Crystal, Space group, Case, Method, Remark, Magnetic moment [μB/atom], experiment
GdAg4Cu4In3Ga4Se16, P-4, -, HSEsol, -, 0.22, -
La4Nd2O9, C2/m, -, DFT (r2SCAN), 4f moments left out, 0.00, -
HoTl3, Pm-3m, "(111) surface, 5.4 Å film", DFT (PBEsol), -, 0.84, -
Mg2FeGa3 (010), Cmcm, 8.5 Å film, DFT (r2SCAN), -, 0.41, -
CeGa2Al2, I4/mmm, -, DFT (r2SCAN), -, 0.24, -
Sr4MgAu, P2_1/m, -, DFT (r2SCAN), -, 0.05, -
Bi3MnFeSb3O14, R-3m, -, hybrid DFT (HSE06), not the ground state, 0.41, -
Ti3MnB4, Pmmm, -, DFT (r2SCAN), -, 0.00, -
CaSn2F11, Ibam, -, DFT (r2SCAN), -, 0.07, -
O'3-NaNiO2, C2/m, -, r2SCAN+U, -, 0.00, -
Ba4LaCrTi4O15, Cmmm, -, r2SCAN+U, -, 0.00, -
Sc6Co2Ge, P-62m, -, DFT (r2SCAN), the magnetic order is undecided, 0.00, -
SrCuBi, P6_3/mmc, -, DFT (r2SCAN), -, 0.00, -
NaPuVBr6, P-31c, -, r2SCAN+U+rVV10, -, 0.89, -
Fe7InCN, F-43m, -, DFT (r2SCAN), -, 1.82, -
LaCo4Ge2, P4_2/mnm, -, DFT (r2SCAN), -, 0.86, -
MnCu2Ag2ZnAl2, P4/mmm, 2 + 2 superlattice, DFT (r2SCAN), -, 0.49, -
VWCr2, P4/mmm, -, DFT (r2SCAN), -, 0.17, -
CaScAs, I4/mmm, -, DFT (r2SCAN), -, 0.24, -
HfZrNi2Ge4, P4mm, -, DFT (r2SCAN), -, 0.14, -
LaFe2Si, P6_3/mmc, -, optPBE-vdW, -, 0.61, -
VMn2Ga, I4/mmm, -, DFT (PBEsol), doubtful, 0.48, "VMn2Ga (Fm-3m): saturation moment per atom 0.45 μB (polycrystal, 5 K, SQUID VSM magnetisation)"
Mn2Pd3, I4/mmm, -, DFT (r2SCAN), -, 0.00, -
AgPb5Br12, C2/m, -, r2SCAN+rVV10, -, 0.00, -
Li2Fe2Mo3O12, Pbcn, -, r2SCAN+U, -, 0.00, -
Ba3Mo2O8, C2, -, r2SCAN+U, -, 0.00, -
sodium cuprate(III) (NaCuO2), Fd-3m, -, hybrid DFT (HSE06), -, 0.50, -
AuCu3-type MgPd3, -, -, DFT (r2SCAN), -, 0.00, -
trimanganese silicide (Mn3Si), P6_3/mmc, spins parallel, hybrid DFT (HSE06), -, 2.38, -
Ti4RhBi2, I4/mcm, -, DFT (r2SCAN), -, 0.00, -
SrYO2, R-3m, -, DFT (r2SCAN), -, 0.00, -
L12 PtNi3, Pm-3m, "+3% uniaxial strain along [110], other dimensions held", DFT (PBEsol), -, 0.64, "unstrained PtNi3 (Cu3Au type (L1_2), ordered, Pm-3m): saturation moment per atom 0.38 μB (annealed, ordered; extrapolated to 0 K)"